DFT results

crystal, symmetry, system, expt., theory, remark, result
orthorhombic CsAgPu₂S₄, "Cmcm, No. 63", -, -, r2SCAN+rVV10, -, b-axis hole effective mass 0.54 m₀; hole eff. mass (c direction) 0.69 m₀; hole effective mass along [100] 0.82 m₀
hexagonal KBaBi, "P6₃/mmc, No. 194", "(101̄0) face, slab thickness = 10.5 Å", -, PBEsol, -, work function 3.35 eV
NiV2O6, Cmmm, -, -, r2SCAN, -, maximum atom-resolved spin moment 1.508 Bohr magnetons
cubic LiHfNiGa, "F4̄3m, No. 216", -, -, r2SCAN shifted to the HSE06 gap, -, "linear absorption coefficient (direct transitions, 589 nm) 72 per μm; η_max of an ideal 0.5 μm thick solar cell (direct transitions only) 16.6 %"
monoclinic Cs₂Cu₂CrTe₄, "C2/m, No. 12", -, -, r2SCAN+rVV10, -, E_form -0.65 eV per atom
amorphous Si77Y18B5 oxynitride with 43% N, -, -, -, r2SCAN+rVV10, a learned potential made the glass; this method failed its lab check; its conductivities tend to be low, Allen–Feldman κ at 100 K 0.387 W m⁻¹ K⁻¹; Allen–Feldman κ at 150 K 0.572 W m⁻¹ K⁻¹; Allen–Feldman κ at 200 K 0.710 W m⁻¹ K⁻¹; Allen–Feldman κ at 250 K 0.813 W m⁻¹ K⁻¹; Allen–Feldman κ at 400 K 0.998 W m⁻¹ K⁻¹; Allen–Feldman κ at 500 K 1.06 W m⁻¹ K⁻¹
monoclinic K₂Na₃TlBr₆, "C2/m, No. 12", -, -, r2SCAN+rVV10 shifted to the HSE06 gap, -, long-wavelength index of refraction 1.77; clamped-ion dielectric permittivity ε(∞) 3.14; 589 nm refractive index 1.81; long-wavelength refractive-index anisotropy 0.025; birefringence at a wavelength of 589 nm 0.029; Vd 26
hexagonal La₂O₃, -, fluorine–oxygen complex (F_O–Oᵢ), -, PBE0, F_O–O_i(-1) has rearranged away from the named sites; the host may rearrange around F_O–O_i(-3), (-/3-) thermodynamic transition level above the valence band edge 5.48 eV
CoNi3Si8, Pm-3m, dilute Ta solute, -, r2SCAN, it replaces Si; with a chemical potential of -0.21 eV for the replaced atom, solution enthalpy referenced to the pure solute element 0.79 eV
clinopyroxene CaMgGe₂O₆, -, germanium monovacancy (VGe), -, r2SCAN with HSE06 band edges, -, (2+/+) thermodynamic transition level above the valence band edge 0.86 eV; (2+/+) thermodynamic transition level below the conduction band edge 4.31 eV; (+/0) thermodynamic transition level above the valence band edge 1.32 eV; donor ionization energy (+/0) 3.85 eV; acceptor ionization energy (0/-) 2.72 eV; (0/-) thermodynamic transition level below the conduction band edge 2.45 eV
stannite Cu₂ZnSnS₄, -, +2.25% [110] uniaxial strain, "unstrained Cu2ZnSnS4 (I-4): volume = 20.02 Å³/atom (293 K, diffraction)", PBEsol, -, V/N 19.6 Å³/atom
defect chalcopyrite ZnAl₂Te₄, -, -, -, r2SCAN, -, bulk elastic modulus 35 GPa